r2SCAN+rVV10 gives a monoclinic Ni3Sn4(100)/monoclinic Cu2SiSe3(010) junction a shortest distance across of 2.30 Å and an interface dipole of -0.463 eV.

r2SCAN+rVV10 gives an orthorhombic ScAlN2(010) [wurtzite (10-10)]/tetragonal BaO2(001) junction a work of separation of 1.29 J/m², a shortest distance across of 1.51 Å and an interface dipole of 0.18 eV.

DFT-r2SCAN gives the (10-1) surface plane of monoclinic Cd5ZnO6 (cadmium zinc oxide) in #12 (terminated by O over Cd5ZnO4) an outer atoms move out from slab middle (O) of -0.08 Å.

DFT-PBE gives cubic Sc2O3 in #206 an isotropic shear modulus of 80.0 GPa, an isotropic Young's modulus of 207 GPa, an isotropic Poisson's ratio of 0.293, an elastic constant C11 of 266 GPa, an elastic constant C12 of 118 GPa and an elastic constant C13 of 118 GPa. Experiment gives it a shear modulus of 90 GPa (cubic, 293 K), a Young's modulus of 228 GPa (polycrystal, 99.8% dense, ultrasonic pulse-echo) and a Poisson's ratio of 0.288 (polycrystal, 99.8% dense, ultrasonic pulse-echo).

DFT-r2SCAN gives tetragonal Ta3Pd7Au2 intermetallic in #139 a density of 14.93 g/cm³, an energy above competing phases of 22 meV/atom, a cohesive energy of 5.34 eV/atom and a states at Fermi level of 0.42 per eV per atom.

DFT-r2SCAN gives monoclinic ZnGeO3 in #15 a strongest infrared line of 724 cm-1, a strongest infrared line's intensity of 541 km/mol, a total infrared intensity of 2881 km/mol and a highest polar longitudinal frequency of 864 cm-1.

r2SCAN+rVV10 with HSE06 band edges gives the B3 BeTe(110)/cubic ZnGa2O4(110) interface a valence offset (film less substrate) of 3.02 eV and a conduction offset (film less substrate) of 0.98 eV.

r2SCAN+rVV10 gives orthorhombic Fr3InSb2 (francium indium antimonide) in #72 an electrons per atom (filled shells, In 5s) of 1.2, a band centre from the valence band top (filled shells, In 5s) of -5.19 eV, an electrons per atom (filled shells, In 5p) of 1.9, an electrons per atom (filled shells, Sb 5s) of 1.7, a band centre from the valence band top (filled shells, Sb 5s) of -8.10 eV and an electrons per atom (filled shells, Sb 5p) of 4.2.

r2SCAN + SOC predicts that holes in PtSi3As2 in P1 (remark: The undoped crystal's own electrons and holes change the coefficient by 10 μV/K or more up to 10¹⁸ per cm³ at 600 K and up to 10¹⁹ at 900 K, and the second set's often at heavier doping and lower temperature too. Those values, of which some even have their sign reversed, hang on the gap, and on giving electrons and holes the same relaxation time. r2SCAN usually makes a gap too narrow. HSE06 gives these bands a gap of 0.76 eV) has a Seebeck coefficient at 300 K (doping 1e+18 per cm³) of 490 μV/K, a Seebeck coefficient at 300 K (doping 1e+19 per cm³) of 301 μV/K, a Seebeck coefficient at 300 K (doping 1e+20 per cm³) of 145 μV/K and a Seebeck coefficient at 300 K (doping 1e+21 per cm³) of 44 μV/K.

DFT-r2SCAN gives trigonal Ti4In2BN in #164 an electrons per atom (filled shells, B 2p) of 2.7, a band centre from the Fermi level (filled shells, B 2p) of -1.94 eV, an electrons per atom (filled shells, N 2p) of 4.1 and a band centre from the Fermi level (filled shells, N 2p) of -5.54 eV.

DFT-r2SCAN predicts that the Cd_Al defect (site 4 of 5) in monoclinic GaAl5P3Sb3 in #6 (1 in 20) has a lattice constant a of 5.840 Å, a lattice constant b of 4.091 Å, a lattice constant c of 12.39 Å, a mean distance from the doped site to its 4 nearest neighbours of 2.657 Å and a change in volume per atom of 0.597 %.

r2SCAN+rVV10 predicts that hexagonal TiS2 (titanium sulfide) in #186 has a mean Bader basin volume (Ti) of 8.6 Å³ and a mean Bader basin volume (S) of 25.2 Å³.